Simulation summary

At the DFT (r2SCAN) level, NaVN2 (P4/nmm, No. 129) shows a volume of 13 Å³/atom.
At the r2SCAN+D4 level, HfTiSe2S4 (Pm, No. 6) shows an electron effective mass of 0.27 m_e.
According to r2SCAN+rVV10, NbW3Te6Se2 (Pmm2, No. 25) has a width of the hyperbolic range of photon energy of 0.01 eV, a chroma C* of 4, a lightness L* of 71, a redness a* of -1, a yellowness b* of 3 and a least plasma energy over polarisations of 0.46 eV.
According to DFT (PBEsol), GaBP2 (P-4m2, No. 115) (remark: doubtful: the gap is so narrow that the bands may be inverted) has an electron effective mass of 0.25 m_e.
According to DFT (r2SCAN), HoNiSi3 (Cmmm, No. 65) has a phonon-limited resistivity at 300 K along the best direction in r2SCAN of 18.21 μΩ cm, a ratio of the highest to the lowest resistivity by direction in r2SCAN of 4.34, a phonon-limited resistivity at 77 K by Ziman's formula in r2SCAN of 3.70 μΩ cm, a rise of the phonon-limited resistivity with temperature at 300 K of 0.374 % per K, a Drude lifetime of the electrons at 300 K in r2SCAN of 9.9 fs and a plasma energy in r2SCAN of 4.29 eV.
At the DFT (r2SCAN) level, Rh3Sn (Pm-3m, No. 221) shows a bulk modulus of 223 GPa.
At the DFT (r2SCAN) level, BaCa3Si2O8 (P2_1/m, No. 11) shows a magnetic moment of 0.0 μB/atom.
According to r2SCAN+U, vanadium(III) oxide bromide (R-3m, No. 166) (remark: the magnetic order is undecided) has a largest atomic moment of 1.60 μB, a magnetisation of 0.47 T and a lead of parallel spins over the best other order of 0.0 meV per magnetic atom.
According to r2SCAN+rVV10, HgUO4 (Cmmm, No. 65) has a magnetic moment of 0.0 μB/atom.
At the DFT (r2SCAN) level, Ba3SrCuO5 (Pmmn, No. 59) shows a largest atomic moment of 0.43 μB, a magnetisation of 0.00 T and a lead of parallel spins over the best other order of -58 meV per magnetic atom.
According to GFN1-xTB (tight binding), Be2TeSe (P-4m2, No. 115) has an energy of mixing from BeTe and BeSe in the F-43m structure of 44.95 meV/atom.
As measured, MgZnO2 (alloy, P63mc) has a band gap of 4.5 eV (film). According to HSE06@PBE, MgZnO2 (Cm, No. 8) has a calculated smallest direct gap of 3.635 eV.
According to r2SCAN+rVV10, Nd4O5(O2)2 (C2/m, No. 12) (remark: 4f moments left out) has a largest atomic moment of 0.39 μB, a magnetisation of 0.00 T and a lead of parallel spins over the best other order of -2 meV per magnetic atom.
According to r2SCAN+rVV10, CsNa3O2 (P-3m1, No. 164) has a formation energy of -1.3 eV/atom.
According to DFT (PBE), ScPtSi (Pnma) has a magnetic moment of 0.0 μB/atom.
At the DFT (r2SCAN) level, HfTi2N3 (P-3m1, No. 164) shows a formation energy of -1.9 eV/atom.
According to DFT (PBEsol), LuNi2Pb (Fm-3m, No. 225) has a mean linear thermal expansion at 300 K in the full quasi-harmonic approximation by PBEsol of 20.6 10⁻⁶/K and a share of the other modes' expansion at 300 K that stiffening modes cancel, by PBEsol of 0.0 %.
At the AM05 level, Rb2PtGe2 (P-3m1, No. 164) shows a volume of 42 Å³/atom.
According to r2SCANh, La3AlO6 (Cmc2_1, No. 36) has a calculated least direct gap of 5.63 eV, a density of 5.79 g/cm³ and an energy above competing phases of 23 meV/atom.
As measured, CoZrF6 (R-3) has a volume of 15.07 Å³/atom (diffraction). According to r2SCAN+U, cobalt zirconium hexafluoride (P-1, No. 2) has a volume of 15 Å³/atom.
According to r2SCAN, SnS doped to 10^18.56 cm⁻³ with potassium and grown at 300 °C with the anion chemical potential a fraction 1 of the way from the anion-poor to the anion-rich limit has a log10 of the holes per cm³ of 19.46 and a supersaturation of 0.0416 eV.
According to DFT (PBE), Al4P3As (R3m) has a formation energy of -0.6 eV/atom.
At the DFT (r2SCAN) level, VFe2B2 (Pmmn, No. 59) shows a density of 6.55 g/cm³, an energy above competing phases of 28 meV/atom, a cohesive energy of 5.76 eV/atom and a states at Fermi level of 0.35 per eV per atom.
According to SevenNet-0 (machine-learned potential), MoTeC2Se2 (P2/m, No. 10) (remark: doubtful: it relaxed to a cell whose proportions differ from the given one's by over 8%) has a lowest optical phonon at the zone centre (negative if imaginary) of -285.1 cm⁻¹.